Measured properties

| formula | volume of the unit cell, experimental |
|---|---|
| TiB2 (C32, P6/mmm, 3 atoms per cell) | 25.35 Å³, or 8.45 Å³ per atom |
| C5H9O2N (P212121, Z = 4, diffraction) | 541.7 Å³, or 7.97 Å³ per atom |
| Cu2NiSn (alloy, Fm-3m, 16 atoms per cell, powder X-ray diffraction) | 212.5 Å³, or 13.28 Å³ per atom |
| Fe2SiO4 (Pnma, 28 atoms per cell, 296 K, diffraction) | 301.8 Å³, or 10.78 Å³ per atom |
| Fe3Sn (D0_19, P63/mmc, Z = 2, oxygen-stabilised phase) | 111.7 Å³, or 13.97 Å³ per atom |
| H5C3BrN2O (P21/c, Z = 4, 173 K, diffraction) | 545.1 Å³, or 11.36 Å³ per atom |
| LiZnN (F-43m, Z = 4) | 117.6 Å³, or 9.80 Å³ per atom |
| DyH2 (fluorite, Fm-3m, 12 atoms per cell, 298 K) | 141 Å³, or 11.75 Å³ per atom |
| KAlSi2O6 (leucite, tetragonal, I41/a, Z = 16, form stable below 625 C) | 2332 Å³, or 14.58 Å³ per atom |
| Na3B20 (Cmmm, Z = 2, diffraction) | 442.4 Å³, or 9.62 Å³ per atom |
| ZnO (rock salt, Fm-3m, 8 atoms per cell, high-pressure allotrope) | 78.4 Å³, or 9.80 Å³ per atom |
| Tl(TeMo)3 (P63/m, 14 atoms per cell) | 352.8 Å³, or 25.20 Å³ per atom |